Simulation summary

Formula & Symmetry & System & Method & Remark & Result & experiment \\
\hline
CaGa$_{2}$SiO$_{6}$ & P2$_{1}$ & - & r2SCAN, averaged at 300 K & - & mean hole effective mass m$_{h}$* 5.58 mₑ & - \\
GaBAs$_{2}$ & P$\bar{4}$m2 & (001) biaxial strain, ε = +1% & PBEsol0 & - & computed lowest direct band-gap energy E$_{dir}$ 1.922 eV & - \\
WMoC & Pca2$_{1}$ & - & r²SCAN & - & net magnetic moment μ 0.0 μB per atom & - \\
MoFeAl$_{4}$ & F222 & - & r²SCAN & - & ρ$_{calc}$ 4.99 g/cm³; signed distance to the hull of all other phases (positive above) 119 meV atom⁻¹; cohesive energy E$_{c}$ 4.31 eV/atom; density of states at the Fermi level 0.29 per eV per atom & - \\
InScN$_{2}$ & P$\bar{4}$m2 & - & GGA-PBEsol & - & static k value 12 & - \\
BaSr & Pm-3m & - & GGA-PBEsol & - & logarithmically averaged phonon energy ħω_log 4.8 meV; λ$_{ep}$⟨(ħω)²⟩ 7 meV² & - \\
Zn$_{3}$P$_{2}$F$_{2}$ & P2 & - & r2SCAN+rVV10 & - & mean refractive index change per unit pressure 18.64 10⁻³ per GPa; maximum stress-optic coefficient 45.3 per TPa; max. AOFM for longitudinal acoustic waves 165.97 10⁻¹⁵ s³/kg; Brillouin figure (n⁷p²/ρv)_max 848.7 10⁻⁹ m² s/kg & - \\
V2MoO8 & Pmmn & - & r²SCAN & - & average volume per atom 13 Å³/atom & V2MoO8 (Cmm2): volume 13.18 Å³/atom (diffraction) \\
RaAgAu & P63/mmc & - & r²SCAN & - & average volume per atom 31 Å³/atom & - \\
ZrO(ClO$_{2}$)$_{2}$ & C2 & - & r²SCAN & - & ρ$_{calc}$ 2.91 g/cm³; signed distance to the hull of all other phases (positive above) 338 meV atom⁻¹; cohesive energy E$_{c}$ 3.91 eV/atom & - \\
KTaF$_{6}$ (potassium hexafluorotantalate) & Fm$\bar{3}$m & - & the Bethe-Salpeter equation (on r2SCAN's bands) & - & BSE binding energy of the lowest singlet exciton 4.855 eV; energy offset ΔE of the lowest optically bright exciton from the lowest singlet state 665 meV; first bright exciton's total oscillator strength 0.21 per nm³; f$_{osc}$ (first bright exciton, optimal polarization) 0.2 per nm³; exciton singlet–triplet splitting 431.8 meV & - \\
SiC (silicon carbide) & P$\bar{6}$m2 & - & LDA & - & lowest zone-centre optic mode frequency (negative when imaginary) 70.70 cm^-1 & - \\
SnS & Fm-3m & on the lattice of PbS & r²SCAN & - & computed band gap 0.0 eV & unstrained SnS (Pnma): band gap 1.01 eV (powder, diffuse reflectance spectroscopy) \\
Na4Ni3TeO8 & R-3m & - & r²SCAN & the magnetic order is undecided & maximum magnetic moment on an individual atom 1.63 μB; saturation magnetization 0.00 T; energy by which FM order is favored over the best competing order -0.4 meV per magnetic atom & - \\
spinel MgRh$_{2}$O$_{4}$(211) surface & Fd$\bar{3}$m & - & r2SCAN+rVV10 & - & electron work function 5.3 eV & - \\
HfSiC$_{2}$ & P3m1 & at 4 GPa & GGA-PBEsol & without LO-TO splitting & maximum zone-center phonon frequency (no LO-TO splitting) 801 cm^-1 & - \\